DFT results

B20 RuGe | r2SCAN | mean atomic volume: 14.3 Å³/atom
Sc3OS (Cmcm, orthorhombic) | r2SCAN | mean atomic volume: 16.4 Å³/atom
Y2N (P-3m1) | r2SCAN+rVV10 | mean atomic volume: 20.9 Å³/atom
Ir4HfScSi2 (Amm2, orthorhombic) | r2SCAN | mean atomic volume: 15.3 Å³/atom
Ga2Ir3Sr (P6/mmm, hexagonal) | r2SCAN | mean atomic volume: 17.7 Å³/atom
Ca4Ag (I4/m) | r2SCAN | mean atomic volume: 35.7 Å³/atom
Cu4Ti3 (I4/mmm, tetragonal), (001) in-plane biaxial strain of +1% | PBEsol | mean atomic volume: 13.6 Å³/atom; vs measured: unstrained Cu4Ti3 (I4/mmm): volume = 13.86 Å³/atom (diffraction)
Ca3Sr4Ba2 (Fmmm, orthorhombic) | r2SCAN | mean atomic volume: 55.9 Å³/atom